2H-WSe2 (P63/mmc), Mo on W's site | DFT-HSE06 (remark: shallow levels aren't counted) | only thermodynamically stable charge state 0 e
open-framework Si (Si24) (Cmcm) | DFT-r2SCAN | volume 21 A^3/atom [experiment: Si (Fd-3m): volume = 20.02 Å³/atom (298 K, diffraction)]
GaAg2Ca5 (I4/mcm, #140) | DFT-r2SCAN | imaginary part of the dielectric constant due to interband transitions at 3 eV 3.0 | imaginary part of the dielectric constant due to interband transitions at 5 eV 3.7
Au2Pt2Mg7 (Imm2, #44) | DFT-r2SCAN | mean imaginary relative permittivity ε″ due to interband transitions in the 800–2500 nm range 50.5 | average 700–1350 nm optical absorption per particle volume for a small spherical nanoparticle in water 3.02 μm² per μm³ | average 400–700 nm optical absorption per particle volume for a small spherical nanoparticle in water 20.2 μm² per μm³
CuCaF5 (C2/c, #15), sodium at the calcium position, 1 in 4 | WC (remark: not the ground state; doubtful: it includes the strain energy of another functional's geometry) | substitutional energy 6.2 eV
Cd5Tl2Se8 (I-4m2, #119) | r2SCAN+rVV10 | calculated VBM–CBM gap 0.6 eV
Rh2GeSb (Pmc2_1, #26), (0 1 0) facet, terminated by Sb over Rh | DFT-r2SCAN | work function Φ 4.8 eV
HoN (Fm-3m) | r2SCAN+SOC (remark: The undoped crystal's own electrons and holes change the coefficient by 10 μV/K or more up to 10¹⁹ per cm³ at 600 K and up to 10²⁰ at 900 K, and the second set's often at heavier doping and lower temperature too. Those values, of which some even have their sign reversed, hang on the gap, and on giving electrons and holes the same relaxation time. r2SCAN usually makes a gap too narrow. In the DFT code and without spin-orbit coupling, HSE06 gives these bands a gap of 0.89 eV) | intrinsic carrier concentration ni at T = 300 K 8e+15 cm^-3 | intrinsic carrier concentration ni at T = 600 K 1e+18 cm^-3 | intrinsic carrier concentration ni at T = 900 K 7.3e+18 cm^-3
VOF3 (P2_1/c, #14) | DFT-HSE06 | calculated VBM–CBM gap 5.3 eV
CdK4P2 (R-3m, #166) | DFT-HSE06 | electronic part of the relative permittivity (εel) 4.34 | index of refraction 2.08 | optical birefringence 0.347 | normal-incidence reflectance below the band gap 0.123 | electronic contribution to the polarizability 31.1 Å³ per formula unit
Ga2GeSe (I-42d, #122) | r2SCAN shifted to the HSE06 gap | calculated offset of the absorption onset above the band gap 0.05 eV | direct absorption onset at α = 10 μm⁻¹ 2.18 eV | direct absorption coefficient at 589 nm 8.5 per μm | theoretical maximum power conversion efficiency of a 0.5 μm thick solar cell from direct absorption 30.5 %
tetragonal scheelite BiVO4 (I41/a), Cr on V's site | r2SCAN with HSE06 band edges | ZPL (h⁺ capture at q = 0) 1.94 eV | lattice reorganization energy λ (h⁺ capture, initial q = 0) 0.75 eV | average phonon energy for hole capture in charge state 0 75 meV | lower bound on the electron–phonon coupling strength (Huang–Rhys S) for hole capture at defect charge 0 9.9 | classical nonradiative hole-trapping barrier (defect charge 0 before capture) 0.48 eV | PL band maximum ħω_max for radiative capture of a VBM hole in charge state 0 1.19 eV